Calculated properties

[DFT-HSE06] diamond-cubic germanium in Fd-3m, nitrogen–fluorine defect pair (N_Ge–F_i): complex binding energy for Fermi level at the valence band maximum (positive means attraction) = 1.06 eV, complex binding energy for Fermi level in the middle of the gap (positive means attraction) = 1.23 eV, complex binding energy for Fermi level at the conduction band minimum (positive means attraction) = 0.49 eV, complex binding energy for neutral pair from neutral constituents (positive means attraction) = 1.61 eV
[r2SCAN with spin–orbit coupling] triclinic cadmium pyroborate in P-1, electrons: 900 K Seebeck coefficient when doped to 1e+18 carriers per cubic centimeter = -531 uV/K, 900 K Seebeck coefficient when doped to 1e+19 carriers per cubic centimeter = -335 uV/K, 900 K Seebeck coefficient when doped to 1e+20 carriers per cubic centimeter = -153 uV/K
[DFT-PBEsol] tetragonal Cs2AsBr5 in I4mm: CBM effective mass = 0.75 m0
[GFN1-xTB (tight binding)] rock-salt silver chloride in Fm-3m, +1.6% uniaxial strain along [111]: strain energy = 0.126 meV per atom, uniaxial stress σ (positive in tension) = 0.124 GPa
[HSEsol] hexagonal Y3Pt2Hg3 in P-62m: calculated band gap = 0.0 eV
[DFT-r2SCAN] monoclinic LaCu2As2O4Te2 in C2/m: oxygen electric field gradient (Vzz) = 8.15 ×10²¹ V/m², asymmetry parameter of the electric field gradient at O = 0.57, unsigned quadrupole coupling constant (QCC) of O = 5.04 MHz, max. NQR freq. (O) = 1.43 MHz, tellurium electric field gradient (Vzz) = -6.03 ×10²¹ V/m², asymmetry parameter of the electric field gradient at Te = 0.89
[DFT-r2SCAN] RbK(BF4)2 in R-3m: E_hull = 8 meV per atom, cohesive energy = 5.00 eV/atom, theoretical density = 2.86 g/cm^3
[DFT-r2SCAN] orthorhombic TiV3 in Cmmm: atomic volume = 14 A^3/atom
[a dielectric-dependent hybrid with spin–orbit coupling] β-(Al0.25Ga0.75)2O3/β-Al0.5In0.25Ga1.25O3, (001) orientation, at the in-plane lattice constant of β-Ga2O3: conduction band step from β-(Al0.25Ga0.75)2O3 to β-Al0.5In0.25Ga1.25O3 = -0.204 eV, calculated band gap Eg of β-(Al0.25Ga0.75)2O3 = 5.391 eV, calculated band gap Eg of β-Al0.5In0.25Ga1.25O3 = 5.159 eV
[DFT-r2SCAN] Ruddlesden-Popper strontium orthotitanate in I4/mmm: specific heat c at T = 300 K = 0.509 J/(g K)
[DFT-PBEsol] triclinic Ag2VAsO6 in P-1, phosphorus dopant on an arsenic site, 1 in 4: substitution energy E_sub = -3.8 eV
[DFT-r2SCAN] ZrIrPt2 in P4/mmm: bulk elastic modulus = 258 GPa
[DFT-PBEsol] Sc2RuIn in P4/mmm, at 3 GPa: lowest zone-center optical phonon frequency (negative if imaginary) = 115.3 cm-1
[DFT-HSE06] CsLiHg2Cl6 in R-3: calculated band gap = 3.9 eV
[r2SCAN+rVV10] SrPt2SnBi in P21/m: C_abs/V of a small sphere in water (400–700 nm) = 24 μm²/μm³, C_abs/V of a small sphere in water (700–1350 nm) = 5.3 μm²/μm³
[PET-OMat-S (machine-learned potential)] Ni2AgCu5 in C2/m, -1% biaxial strain in the (010) plane: strain energy = 1.884 meV per atom, mean in-plane stress σ∥ (positive = tensile) = -2.474 GPa
[r2SCAN+rVV10] monoclinic C4H12N6O4S2 in C2/c: electron occupation of the 2p subshell per nitrogen atom = 3.6, nitrogen 2p band centre (filled states only, valence band top at zero) = -5.11 eV, electron occupation of the 3p subshell per sulfur atom = 3.8, sulfur 3p band centre (filled states only, valence band top at zero) = -4.17 eV
[r2SCAN+rVV10] orthorhombic Ba3MgGa in Cmcm: perceptual lightness L* = 81, a* = -8, b* = 3, C*ab = 9
[DFT-PBEsol] SiO2 in R32: modulus of rigidity = 26 GPa, Young's modulus (Y) = 70 GPa [measured: SiO2 (P3121): shear modulus = 44.3 GPa (295 K, Voigt-Reuss-Hill average of measured elastic constants); SiO2 (amorphous): Young's modulus = 70 GPa (293 K)]
[DFT-r2SCAN] CaCuIn4 in Cmcm: spectral width of the indefinite-permittivity range = 0.00 eV, mean interband ε″ (800–2500 nm) = 61
[PET-OMat-S (machine-learned potential)] monoclinic AcLaS4 in Cm: E_f = -1.8 eV/atom
[r2SCAN+rVV10] Cs3Na2SnP3 in Cmce: E_hull = 0.0 meV per atom, cohesive energy = 2.65 eV/atom, theoretical density = 3.91 g/cm^3, formation energy per atom including spin-orbit coupling = -0.573 eV/atom
[DFT-HSE06] Cl as an interstitial at the interface of ZrSi2(010) on Si(001), 1.69×10¹⁴ per cm² (remark: another sort of site lies lower; the contact is strongly strained; a lone dopant may differ; an idealized interface; the same calculation in r2SCAN failed its lab check): site energy inside ZrSi2 with respect to that inside Si = -1.37 eV
[r2SCAN with HSE06 band edges] cubic ordered In0.25Ga0.75N in P-43m, indium monovacancy: ZPL for capture of a valence-band hole (initial charge state -1) = 1.56 eV, Franck–Condon shift for hole capture at charge -1 = 0.39 eV, mean phonon energy ħω for hole capture at q = -1 = 44 meV, Huang–Rhys factor (lower bound) for hole capture in the -1 charge state = 8.9, classical energy barrier for hole capture by multiphonon emission at charge -1 = 0.86 eV, emission maximum assuming radiative hole capture by a center of charge -1 = 1.17 eV
[DFT-r2SCAN] orthorhombic ScWB4 in Immm: plasma frequency = 6.00 eV, root-mean-square Fermi velocity = 6.77 ×10⁵ m/s, ρ·λ = 9.99 ×10⁻¹⁶ Ω m², smallest principal plasma frequency = 5.00 eV, max. plasma freq. = 6.54 eV, ρ0λ along the best axis = 8.82 ×10⁻¹⁶ Ω m²
[DFT-HSE06] CsPbBr3 in P4/mbm, -3% uniaxial strain along [001]: calculated smallest direct gap = 2.500 eV, directionally averaged hole effective mass (harmonic mean) = 0.200 m0, strain energy = 5.641 meV per atom, uniaxial stress σ (positive in tension) = -1.389 GPa [measured: unstrained CsPbBr3 (Pnma): hole mass = 0.24 m_e (single crystal, angle-resolved photoelectron spectroscopy)]
[r2SCAN with spin–orbit coupling] NaBaB5O9 in P21/c: magnitude of the valence-band spin splitting = 0.00 meV, valence-band spin-splitting constant = 0.00 eV Å, spin splitting ΔCB = 0.00 meV, spin-splitting parameter α of the conduction band = 0.00 eV Å
[DFT (LDA)] cubic PdCuGa2 in Fm-3m: lowest zone-center optical phonon frequency (negative if imaginary) = 108.7 cm-1
[GW (G0W0@r2SCAN)] TiTa2O6 in P42/mnm: quasiparticle renormalization factor Z at the VBM = 0.63, CBM quasiparticle weight Z = 0.72
[r2SCAN+D3(BJ)] monoclinic InAlSe3 in C2/m, at 6 GPa: lowest zone-center optical phonon frequency (negative if imaginary) = 42.35 cm-1
[DFT-r2SCAN] YW4B in C2/m: theoretical density = 14.01 g/cm^3, energy above the convex hull of competing phases = 60 meV per atom, cohesive energy = 7.14 eV/atom, Fermi-level density of states = 0.45 per eV per atom
[r2SCAN with HSE06 band edges] monoclinic Ti2RhIrAs2 in Pm, sulfur dopant on an arsenic site, site 1b at 0.12 0.5 0.88, in the growth that favours it most (remark: further charges may be stable): ΔHf (EF = E_VBM + Eg/2) = 1.71 eV